First-principles data

Formula; Symmetry; Case; Functional; Remark; Result; lab value
Cu6NaCsS4; #1; -; r2SCANh; -; net magnetic moment μ 0.00 μ_B/atom; -
CdSO4; I41/a; -; r²SCAN; -; "density ρ 5.17 g cm⁻³; formation energy with respect to competing phases 45 meV/atom; cohesion energy 4.05 eV/atom"; CdSO4 (orthorhombic, Pmn21): density 4.691 g/cm³
Ca2Sr4Se3Cl6; #157; -; r2SCAN+rVV10; -; "density ρ 3.44 g cm⁻³; formation energy with respect to competing phases 60 meV/atom; cohesion energy 4.52 eV/atom"; -
KSe; P-62m; -; r2SCAN+rVV10; -; net magnetic moment μ 0.00 μ_B/atom; -
wurtzite zinc telluride; -; at 4.5 GPa; GGA-PBEsol; -; relative volume change -7.267 %; -
NbInMg2O6; #146; -; r2SCAN+rVV10; -; "density ρ 5.23 g cm⁻³; cohesion energy 5.73 eV/atom"; -
Au3Na2KH9; #139; -; r²SCAN; -; formation enthalpy -0.17 eV/atom; -
FeNbAs; #216; -; r²SCAN; -; formation enthalpy -0.45 eV/atom; -
Fe2Na3O5; #1; -; r²SCAN; -; "highest magnetic moment on any atom 3.46 μ_B; net magnetization 0.09 T; min(E_non-FM) − E_FM -141 meV per magnetic atom"; -
CuMgP; #62; -; r2SCAN+rVV10, averaged at 300 K; -; average hole effective mass 0.37 m0; -
GaPd3; #140; -; a learned potential, at 300 K with vibrations, on a structure that the potential relaxed and DFT didn't; -; volume at 300 K from a machine-learned potential including vibrational effects 14.56 A^3/atom; -
NbNaSe2; #194; -; GGA-PBEsol; -; "softest optical mode frequency at q = 0 (negative if unstable) 39.53 cm^-1; average lattice thermal conductivity at 300 K 8.721 W m⁻¹ K⁻¹; phonon thermal conductivity κ_ph in the plane normal to c at 300 K 11.11 W m⁻¹ K⁻¹; phonon thermal conductivity along the c-axis at 300 K 3.952 W m⁻¹ K⁻¹; lattice thermal conductivity (κ_xx + κ_yy + κ_zz)/3 at 300 K with one isotope per element 9.019 W m⁻¹ K⁻¹"; -
Li2PbGeS4; I-42m; -; r²SCAN; without LO-TO splitting; highest-frequency Γ mode without LO–TO splitting 391 cm^-1; -
BiGdLi; #62; -; r2SCAN+rVV10; -; formation enthalpy -0.84 eV/atom; -
NiAs-type CuSn; #194; at 2 GPa; r²SCAN; -; softest optical mode frequency at q = 0 (negative if unstable) 114.9 cm^-1; -
elemental silicon; -; -; PET-OMAD-S (machine-learned potential); without LO-TO splitting; highest-frequency Γ mode without LO–TO splitting 506 cm^-1; highest zone-centre phonon 520 cm⁻¹ (Raman scattering)
NbNS; #59; -; r2SCAN+rVV10; without LO-TO splitting; highest-frequency Γ mode without LO–TO splitting 684 cm^-1; -
Sn2Sc3Rb3Se10; #12; -; r2SCAN+rVV10; -; "density ρ 4.37 g cm⁻³; formation energy with respect to competing phases 30 meV/atom; cohesion energy 4.11 eV/atom"; -
Al2AgTi; #119; -; r²SCAN; -; formation enthalpy -0.16 eV/atom; -
NaTcO5P; #62; -; r²SCAN; -; "highest magnetic moment on any atom 1.47 μ_B; net magnetization 0.00 T; min(E_non-FM) − E_FM -173 meV per magnetic atom"; -
CoV; #221; -; r²SCAN; -; calculated bandgap 0.00 eV; -
zinc-blende BeS; F-43m; at 12 GPa; GW (G₀W₀@PBE); -; calculated bandgap 4.15 eV; BeS (F-43m) at ambient pressure: band gap 5.5 eV
lithium monophosphide; #33; -; HSE; -; calculated E_g (direct) 1.86 eV; -
HfRuSn; P-62m; -; r²SCAN; -; "density ρ 12.01 g cm⁻³; formation energy with respect to competing phases 37 meV/atom; cohesion energy 5.87 eV/atom; density of states at the Fermi level 0.29 per eV per atom"; -
+1%-strained surface with H-Si-S-Si(O)-H dimer units; -; -; GGA-PBE; -; "strain and steric energy penalty 0.88 eV per dimer; E_ion 5.19 eV"; -
rhombohedral lanthanum aluminum oxide; #167; -; HSE; -; "calculated E_g (direct) 5.52 eV; density ρ 6.55 g cm⁻³; formation energy with respect to competing phases -44 meV/atom"; band gap 5.6 eV (single crystal, optical measurement), density 6.51 g/cm³ (pseudocubic perovskite, single crystal, 298 K)
2H-cesium nickel trifluoride; -; -; r2SCAN+U+rVV10; -; volume 17.0 A^3/atom; volume 17.60 Å³/atom (diffraction)
AlInCu2O4(11-20) surface; #164; 7.7 Å film; HSE; -; calculated bandgap 1.54 eV; -
tetragonal diiron arsenide; #129; -; GGA-PBE; -; formation enthalpy -0.06 eV/atom; -
FeTlBr3; #74; -; r²SCAN; -; net magnetic moment μ 0.00 μ_B/atom; -
NiK2F5; #123; double counting: following, kelvin: 600; PBEsol+DMFT at 600 K; -; magnetic-ion share of the DMFT DOS at the gap edge where that share is smaller (0 if gapless or if a wide band sets the gap) 50 %; -
nitrosyl fluoride; #62; -; r2SCAN+D4; -; net magnetic moment μ 0.00 μ_B/atom; -